DFT results

La3Au2In9 [Immm] | r2SCAN | formation enthalpy: -0.58 eV per atom
WO(P2O7) [C2/m], lithium in an interstitial position | r²SCAN+rVV10 with HSE06 band edges (remark: further charges may be stable) | zero-phonon line (ZPL) for hole capture at q = 0: 2.60 eV | Franck–Condon shift for hole capture at charge 0: 0.82 eV | mean phonon energy ħω for hole capture at q = 0: 117 meV | lower-bound estimate of the Huang–Rhys parameter S for hole trapping in charge state 0: 7.1 | classical barrier for nonradiative hole capture in charge state 0: 0.96 eV | luminescence peak if a centre of charge 0 captures a hole radiatively: 1.78 eV
La4SiO8 [Pnma], substitutional aluminum on the silicon site, in the growth that favours it most | r²SCAN with HSE06 band edges (remark: further charges may be stable) | E_f(q = -1, EF = E_VBM): 2.20 eV
FeBAs2O6 [C2/c] | r²SCAN+U+rVV10 | energy above the convex hull: 139 meV per atom | mass per unit volume: 4.09 g/cm3
silver antimony sulfide [P2/c] | HSE12 | calculated direct gap Eg,dir: 1.519 eV [measured: AgSbS2 (miargyrite, monoclinic, Cc): band gap 1.72 eV (powder, diffuse reflectance spectroscopy)]
Os2GeSi2 [Pbcn] | r2SCAN | shear modulus G: 131 GPa | E: 330 GPa
Rb2H(BH4) [Imm2] | HSE06 | calculated electronic band gap: 4.84 eV
RbNaGa2Br8 [R-3] | r²SCAN+rVV10 shifted to the HSE06 gap | refractive index at 589 nm (E ⊥ c): 1.84 | index of refraction along c at a wavelength of 589 nm: 1.83
Mg3PtCu2 [P-3m1] | r2SCAN | B0: 94 GPa
Pm-3m Pd3Sn(100) on C2/m Al2O3(100) | r²SCAN+rVV10 | shortest film–substrate distance: 2.45 Å | interfacial dipole shift: 1.17 eV
wurtzite aluminum nitride, substitutional phosphorus on the aluminum site, in the growth that favours it most | r²SCAN with HSE06 band edges | E_f(q = -4, EF = E_VBM): 24.64 eV
C19H12F4I2O2S [P-1] | r²SCAN+rVV10 | average Bader charge of C: 0.13 e | average Bader charge of H: 0.07 e | average Bader charge of O: -1.25 e | average Bader charge of S: 1.33 e | average Bader charge of I: 0.29 e | average Bader charge of F: -0.68 e
HfNiGe(110) [F-43m], 10.2 Å film | r2SCAN | mean nearest-neighbor separation: 2.456 Å | extent of the slab's atomic coordinates along the surface normal: 8.228 Å | shortest interatomic contact: 2.408 Å
BaMg3TiN4 [Cm], hole transport | HSE06+SOC | peak τ-scaled power factor σS²/τ at 300 K under the constraint abs(S) ≥ 100 μV K⁻¹: 10 ×10¹⁰ W/(m K² s)
Ca4NiZn3 [Pmm2] | r2SCAN | elastic stiffness constant C44: 19.1 GPa | elastic stiffness constant C55: 22.1 GPa | elastic stiffness constant C66: 25.1 GPa
Sc4Rh2PdGa [R-3m] | r2SCAN | formation enthalpy: -0.89 eV per atom